Simulation summary

Crystal & Symmetry & System & Functional & Result & experimental value \\
\hline
Ca(H2PO4)2·H2O & P-1 & - & DFT-HSE06 & theoretical minimum vertical gap between the valence and conduction bands 7.58 eV; theoretical SOC-corrected band gap 7.53 eV & - \\
triclinic C8H8N2O2 & P-1 & - & DFT-HSE06 & theoretical minimum vertical gap between the valence and conduction bands 3.94 eV; theoretical SOC-corrected band gap 3.94 eV & - \\
C12H8ClN3OS & P-1 & - & DFT-HSE06 & theoretical minimum vertical gap between the valence and conduction bands 3.72 eV; theoretical SOC-corrected band gap 3.67 eV & - \\
trigonal Sr3Ag2Zn2P4 & P-3m1 & - & DFT-HSE06 & theoretical minimum vertical gap between the valence and conduction bands 0.09 eV; theoretical SOC-corrected band gap 0.07 eV; theoretical smallest direct gap including spin–orbit coupling (SOC) 0.09 eV & - \\
CsMg(NH)(NH2) & Pnma & - & r2SCAN+rVV10 & theoretical minimum vertical gap between the valence and conduction bands 2.41 eV & - \\
AlCl2F & Immm & - & DFT-HSE06 & theoretical minimum vertical gap between the valence and conduction bands 6.94 eV; theoretical SOC-corrected band gap 6.90 eV & - \\
triclinic C6H14Cr3N2O10 & P-1 & - & r2SCAN+U+rVV10 & theoretical minimum vertical gap between the valence and conduction bands 2.48 eV & - \\
SbF3 & Ama2 & - & r2SCAN+rVV10 & theoretical minimum vertical gap between the valence and conduction bands 5.53 eV & - \\
NaCl (common salt) & - & - & r2SCANh & theoretical minimum vertical gap between the valence and conduction bands 6.68 eV & band gap = 8.8 eV (cubic) \\
monoclinic RbTe3 & C2/m & - & r2SCAN+rVV10 & theoretical minimum vertical gap between the valence and conduction bands 0.34 eV; theoretical SOC-corrected band gap 0.00 eV & - \\
tetragonal CaCuO2 & P4/mmm & - & r2SCAN+U & theoretical minimum vertical gap between the valence and conduction bands 1.50 eV & - \\
monoclinic Mg3Se2S & Cc & - & DFT-HSE06 & theoretical minimum vertical gap between the valence and conduction bands 3.85 eV & - \\
tetragonal LiBTe2 & I-42d & - & HSE06+D3 & theoretical minimum vertical gap between the valence and conduction bands 1.58 eV; theoretical SOC-corrected band gap 1.43 eV; calculated density 5.20 g/cm^3; energy relative to competing phases 171 meV per atom & - \\
monoclinic GeOSe & Cc & - & DFT-HSE06 & theoretical minimum vertical gap between the valence and conduction bands 3.44 eV; theoretical SOC-corrected band gap 2.80 eV & - \\
triclinic C9H10N2S2 & P-1 & - & DFT-HSE06 & theoretical minimum vertical gap between the valence and conduction bands 3.07 eV; theoretical SOC-corrected band gap 3.07 eV & - \\
orthorhombic ZnAl2Se4 (zinc aluminum selenide) & Imma & - & DFT-HSE06 & theoretical minimum vertical gap between the valence and conduction bands 1.60 eV & ZnAl2Se4 (I-4): band gap = 3.52 eV (at 13 K, by optical spectroscopy, on a single crystal) \\
rhombohedral Ni10Co5O16 & R-3m & - & r2SCANh & theoretical minimum vertical gap between the valence and conduction bands 2.51 eV; calculated density 6.61 g/cm^3; energy relative to competing phases 40 meV per atom & - \\
NaAg5Br6 & C2/m & - & DFT-HSE06 & theoretical minimum vertical gap between the valence and conduction bands 2.43 eV; theoretical SOC-corrected band gap 2.33 eV & - \\
rhombohedral Rb6NpO6 & R-3 & - & DFT-HSE06 & theoretical minimum vertical gap between the valence and conduction bands 3.60 eV & - \\
orthorhombic Y2O2(CO3) (yttrium dioxycarbonate) & Cmcm & - & GW (G0W0@r2SCAN) & theoretical minimum vertical gap between the valence and conduction bands 6.97 eV; renormalisation factor Z at the valence-band maximum 0.79; quasiparticle weight at the conduction band minimum 0.84; theoretical SOC-corrected band gap 6.97 eV; theoretical smallest direct gap including spin–orbit coupling (SOC) 6.97 eV & - \\
sulvanite Cu3VS4 & P-43m & on the r2SCAN structure & r2SCANh & theoretical minimum vertical gap between the valence and conduction bands 2.20 eV & - \\
orthorhombic Y2MgSe4 & Pnma & - & DFT-HSE06 & theoretical minimum vertical gap between the valence and conduction bands 2.92 eV; theoretical SOC-corrected band gap 2.80 eV; theoretical smallest direct gap including spin–orbit coupling (SOC) 2.80 eV & - \\
rhombohedral MgMnO3 & R-3 & - & GW (G0W0@r2SCAN) & theoretical minimum vertical gap between the valence and conduction bands 3.82 eV; theoretical SOC-corrected band gap 3.69 eV; absolute energy difference between the majority- and minority-spin VBMs 0.79 eV; energy separation between the spin-up and spin-down conduction band minima 0.09 eV; renormalisation factor Z at the valence-band maximum 0.71; quasiparticle weight at the conduction band minimum 0.70 & - \\
triclinic C6H12MnO14P2 & P-1 & - & DFT-HSE06 & theoretical minimum vertical gap between the valence and conduction bands 3.85 eV & - \\
monoclinic C8H8ClNO2 & P21 & - & r2SCAN+rVV10 & theoretical minimum vertical gap between the valence and conduction bands 2.82 eV & - \\
triclinic ScPSe3S & P-1 & - & DFT-HSE06 & theoretical minimum vertical gap between the valence and conduction bands 2.09 eV; theoretical SOC-corrected band gap 2.04 eV & - \\
Cr2V4S9 & C2/c & - & DFT-HSE06 & theoretical minimum vertical gap between the valence and conduction bands 0.43 eV & - \\
orthorhombic AlOCl (aluminum chloride oxide) & Pca21 & - & DFT-HSE06 & theoretical minimum vertical gap between the valence and conduction bands 5.62 eV; theoretical SOC-corrected band gap 5.61 eV & - \\
RaSrCu4O8 & Cmmm & - & DFT-HSE06 & theoretical minimum vertical gap between the valence and conduction bands 2.98 eV; calculated density 5.36 g/cm^3; energy relative to competing phases 14 meV per atom & - \\
rhombohedral Ga3O3(AsO4) & R3m & - & DFT-r2SCAN & theoretical minimum vertical gap between the valence and conduction bands 3.52 eV & - \\
monoclinic C10H12Br4CuN2 & C2/c & - & DFT-HSE06 & theoretical minimum vertical gap between the valence and conduction bands 2.24 eV & - \\
rhombohedral Tl2O (dithallium oxide) & R-3m & - & SCAN & theoretical minimum vertical gap between the valence and conduction bands 0.89 eV & - \\